First-principles data

K2MgZnF6 (space group Fm-3m) | DFT (LDA) (remark: doubtful) | m_h* (harmonic average over directions): 4.511 m_0
YCI (space group C2/m), atomically thin sheet, number of layers: 2 | optB88-vdW | cleavage energy: 0.33 J/m^2
rock-salt RbBr (space group Fm-3m), at 1.5 GPa | DFT-PBE | K_0: 19 GPa [observed: RbBr (Fm-3m) at ambient pressure: bulk modulus 13.24 GPa (298 K, isothermal)]
BaBe4O5 (space group C2/m) | DFT-r2SCAN | ΔH_f: -2.82 eV/atom
TaTiNbN3 (space group I4mm) | MACE-MPA-0 (machine-learned potential) | lowest zone-center optical phonon frequency (negative if imaginary): 89.68 1/cm
KLaThTe4 (space group I212121) | r2SCAN+rVV10 | calculated electronic band gap: 1.38 eV
SnSi3Ge4 (space group P-43m) | DFT-PBEsol (remark: doubtful: the gap is so narrow that the bands may be inverted) | m_h* (harmonic average over directions): 0.113 m_0
HfSiO4 (space group I41/amd) | r2SCAN+D3(BJ)-ATM | volume: 10.7 Å³/atom [observed: volume 10.73 Å³/atom (diffraction)]